Task: estimate the r2SCAN meta-GGA result for Ga2IrOsNb2Li2 (P-4m2, no. 115).
Answer: L* 76, CIELAB a* 0.00, CIELAB b* -1 and CIELAB chroma C* 1

Task: estimate the HSE06 hybrid DFT result for the BiSn3Te4 (10-10) surface (R-3m, no. 166) (6.6 Å thin film).
Answer: theoretical E_g 0.0 eV

Task: estimate the DFT-LDA result for VGeO4 (I41md, no. 109).
Answer: largest atomic spin magnetic moment 0.969 Bohr magnetons

Task: estimate the DFT-LDA result for tetragonal SnO.
Answer: lowest zone-center optical phonon frequency (negative if imaginary) 122.1 1/cm

Q: What does r2SCAN meta-GGA give for Ag2Mg3Ca (P63/mmc, no. 194)?
A: The interband ε_2 at 3 eV is 4.0 and the interband ε_2 at 5 eV is 2.3.

Task: estimate the r2SCAN meta-GGA result for WAs (Pnma, no. 62).
Answer: cell volume per atom 16 Å³/atom

Q: What does r²SCAN+rVV10 give for YAuZn4 (F-43m)?
A: The cell volume per atom is 17 Å³/atom.

Q: What does r²SCAN+rVV10 give for Ac2MgSiN4 (Pnma)?
A: The cell volume per atom is 15 Å³/atom.

Q: What does a model fitted to full electron-phonon transport (PBEsol, on bands fitted to HSE06's) give for 1T-GeS2 (carriers: electrons)?
A: The peak n-type power factor (PF) is 15 μW/(cm K²).

Q: What does r2SCAN meta-GGA give for Pd3Fe (I4/mmm, no. 139)?
A: The G is 61.6 GPa, the tensile modulus is 166 GPa, the Poisson coefficient is 0.35, the ρ is 10.8 g/cc, the incompressibility K is 184 GPa and the universal anisotropy index A^U is 1.7.
Experiment gives Pd3Fe (atomically ordered cubic (Cu3Au type), Pm-3m) a bulk modulus of 188 GPa (single crystal, high-pressure single-crystal neutron diffraction).

Q: What does r²SCAN+U+rVV10 give for VSn2TlBr8 (P-1, no. 2)?
A: The EFG V_zz (Tl) is -12.2 ×10²¹ V/m², the EFG asymmetry parameter η at the Tl site is 0.64, the EFG V_zz (Sn) is -6.77 ×10²¹ V/m², the EFG asymmetry parameter η at the Sn site is 0.25, the EFG V_zz (V) is -6.38 ×10²¹ V/m² and the EFG asymmetry parameter η at the V site is 0.19.

Q: What does r²SCAN+rVV10 give for ErSm3Tl4S8 (R-3m, no. 166)?
A: The enthalpy of formation is -1.7 eV per atom.

Task: estimate the r²SCAN with HSE06 band edges result for a missing antimony atom (VSb) in half-Heusler PtDySb (remark: further charges may be stable).
Answer: ZPL of the conduction-band-to-defect transition (initial charge state +1) 0.62 eV, Franck–Condon shift for electron capture at charge +1 0.05 eV, emission peak energy for radiative electron capture in charge state +1 0.57 eV and full width at half maximum of the emission band at 300 K for electron capture at charge +1 0.12 eV

Task: estimate the r2SCAN meta-GGA result for Cs2KCoC6N6 (P21/c, no. 14).
Answer: low-frequency dielectric constant 5

Q: What does r²SCAN+rVV10 give for InSe (0001) (R3m) on top of YF3 (101) (Pnma)?
A: The work of separation (WoS) is 0.26 J/m^2, the shortest interatomic distance across the interface is 2.91 Å and the interface dipole potential is -0.36 eV.

Q: What does BEEF-vdW give for the Cd2Th (11-20) surface (P6/mmm, no. 191) (7.5 Å thin film) (remark: doubtful)?
A: The average DOS within approximately ±0.2 eV of the Fermi level is 1.182 states/eV per atom.

Task: estimate the SOGGA11 result for NbAs (I41md, no. 109) (remark: without LO-TO splitting).
Answer: highest phonon wavenumber at q = 0 (without LO–TO splitting) 256 1/cm
In experiments on NbAs (I41md), the highest zone-centre phonon is 268 cm⁻¹ (at room temperature, by Raman spectroscopy, on a single crystal).

Task: estimate the r²SCAN+rVV10 result for NaCl (100) (Fm-3m) on top of Ca2SnO4 (010) (Pbam), lattice match 3.
Answer: work of separation (WoS) 0.580 J/m^2, shortest interatomic distance across the interface 2.31 Å and interface dipole potential 0.844 eV

Task: estimate the r²SCAN+rVV10 result for the Cd2Hg2TeSe3 (1 1 0) surface (P-4m2, no. 115).
Answer: E_surf 0.4 J/m^2

Q: What does HSE06 hybrid DFT give for Al2In3P3As2 (Imm2, no. 44) (+2% (001) biaxial strain)?
A: The theoretical E_g is 1.5 eV.

Task: estimate the r2SCAN meta-GGA result for AuBi3O7 (C2221, no. 20).
Answer: Bi-6s N(E_F) per eV per Bi atom 0.10, Bi-6p N(E_F) per eV per Bi atom 0.007, Au-5d N(E_F) per eV per Au atom 0.12 and O-2p N(E_F) per eV per O atom 0.16

Q: What does DFT (PBEsol) give for a neutral missing zirconium atom (VZr) (4-fold site) in NbZr2LaO8 (C2, no. 5) (supercell size: 24 atoms, reference: pure elements) (remark: doubtful: the cell isn't fully relaxed)?
A: The energy of formation is 14.7 eV.

Task: estimate the HSE06 hybrid DFT result for InB3P2Sb2 (P-4m2, no. 115).
Answer: lowest zone-center optical phonon frequency (negative if imaginary) 77.98 1/cm

Task: estimate the r2SCAN meta-GGA result for PdNa2TeO6 (P-31c, no. 163).
Answer: EFG V_zz (O) -13.0 ×10²¹ V/m², EFG asymmetry parameter η at the O site 0.65, modulus of the oxygen nuclear quadrupole coupling e²Qq/h 8.03 MHz and O NQR frequency ν_NQR (highest line) 2.25 MHz

Task: estimate the r²SCAN+rVV10 result for P63/mmc Mg(0001) on Fm-3m Li2Se(111).
Answer: shortest interatomic distance across the interface 2.89 Å and interface dipole potential 0.913 eV

Task: estimate the DFT (PBEsol) result for NbNaO3 (Pc, no. 7).
Answer: ρ 4.58 g/cc and energy above the convex hull of competing phases -45 meV atom⁻¹
In the lab, NbNaO3 (perovskite type) shows a density of 4.556 g/cm³ (X-ray cell volume).

Q: What does r²SCAN+rVV10 with HSE06 band edges give for a LiF (100) (Fm-3m)/LaOF (100) (P4/nmm) junction, lattice match 2?
A: The VBM of the film relative to the substrate is -3.12 eV and the CBM of the film relative to the substrate is 2.34 eV.

Task: estimate the r2SCAN meta-GGA result for SiP2O7 (R-3, no. 148).
Answer: net magnetic moment μ 0.0 μ_B/atom

Q: What does v2-sregTM give for L12 Pt3Cr?
A: The average DOS within approximately ±0.4 eV of the Fermi level is 1.084 states/eV per atom, the spin polarization around the Fermi energy is 54.19 % and the largest atomic spin magnetic moment is 2.848 Bohr magnetons.
As measured, it has an ordered moment of 2.22 μB (for Cr, 300 K, ordered alloy).

Task: estimate the r2SCAN meta-GGA result for Au4Mg7Ca3 (C2/m, no. 12).
Answer: real part of the dielectric function at 633 nm -17 and imaginary relative permittivity (2nk) at 633 nm 11

Task: estimate the r2SCAN meta-GGA result for Ag5Au5Al2 (C2/m).
Answer: cell volume per atom 17 Å³/atom

Q: What does r2SCAN meta-GGA give for MoWSc2C3 (Cm, no. 8)?
A: The R at λ = 450 nm is 38 %, the R at λ = 550 nm is 46 %, the R at λ = 633 nm is 48 % and the R at λ = 650 nm is 49 %.